Experimental results

[experimental] Na3YC3O9 (Ama2, 64 atoms per cell, 293 K, diffraction): unit cell volume = 752.2 Å³, or 11.75 Å³ per atom
[experimental] Sb (P63/mmc, 2 atoms per cell, diffraction): unit cell volume = 50.23 Å³, or 25.11 Å³ per atom
[experimental] SmRh (CsCl type, Pm-3m, Z = 1): unit cell volume = 41.57 Å³, or 20.78 Å³ per atom
[experimental] Er2FeSi2 (C2/m, 20 atoms per cell, diffraction): unit cell volume = 370.7 Å³, or 18.53 Å³ per atom